Computed values

crystal, space group, theory, remark, result, measured
Ca2PbIrO6, R3, r2SCAN, the magnetic order is undecided, max. atomic moment 1.05 Bohr magnetons; magnetization 0.00 T, -
RbFeCl3, C2/c, r2SCAN+U+rVV10, -, max. atomic moment 3.59 Bohr magnetons; magnetization 0.00 T; energy of the lowest non-ferromagnetic order relative to the ferromagnetic state -1 meV per magnetic atom, "RbFeCl3 (P63/mmc): ordered moment 2 μB (for Fe, 1.6 K, neutron powder diffraction)"
CrOBr, Pmmn, r2SCAN+rVV10, the magnetic order is undecided, max. atomic moment 2.44 Bohr magnetons; magnetization 0.67 T; energy of the lowest non-ferromagnetic order relative to the ferromagnetic state 0.0 meV per magnetic atom, -
Mn2RuPd9, P-3m1, r2SCAN, -, max. atomic moment 4.22 Bohr magnetons; magnetization 0.89 T; absolute DOS spin polarization at E_F 52 %; energy of the lowest non-ferromagnetic order relative to the ferromagnetic state 43 meV per magnetic atom, -
RbMnCoAs2, P4/mmm, r2SCAN, -, max. atomic moment 3.64 Bohr magnetons; magnetization 0.00 T; absolute DOS spin polarization at E_F 0.0 %; energy of the lowest non-ferromagnetic order relative to the ferromagnetic state -317.6 meV per magnetic atom, -
Na3ZnMnO5, P1, PBEsol, -, max. atomic moment 1.35 Bohr magnetons; magnetization 0.00 T; energy of the lowest non-ferromagnetic order relative to the ferromagnetic state -3 meV per magnetic atom, -
CsCuF5, Immm, r2SCAN, -, max. atomic moment 0.36 Bohr magnetons; magnetization 0.00 T, -
PuFe2Si2, C2/m, r2SCAN, -, max. atomic moment 4.78 Bohr magnetons; magnetization 0.00 T; absolute DOS spin polarization at E_F 0.0 %; energy of the lowest non-ferromagnetic order relative to the ferromagnetic state -8 meV per magnetic atom, -
Gd2Bi, I4/mmm, r2SCAN, -, max. atomic moment 7.69 Bohr magnetons; magnetization 2.04 T; absolute DOS spin polarization at E_F 23 %; energy of the lowest non-ferromagnetic order relative to the ferromagnetic state 68 meV per magnetic atom, -
CrVO4, Cmmm, PBE, -, max. atomic moment 1.92 Bohr magnetons; magnetization 0.60 T; absolute DOS spin polarization at E_F 100 %; energy of the lowest non-ferromagnetic order relative to the ferromagnetic state 41 meV per magnetic atom, "CrVO4 (Cmcm): ordered moment 2.1 μB (for Cr, 4.2 K)"
BaCrHO2, Ama2, r2SCAN, -, max. atomic moment 2.15 Bohr magnetons; magnetization 0.00 T; energy of the lowest non-ferromagnetic order relative to the ferromagnetic state -118.3 meV per magnetic atom, -
perovskite GdGaO3, -, r2SCAN, -, max. atomic moment 6.86 Bohr magnetons; magnetization 0.00 T; energy of the lowest non-ferromagnetic order relative to the ferromagnetic state -2 meV per magnetic atom, -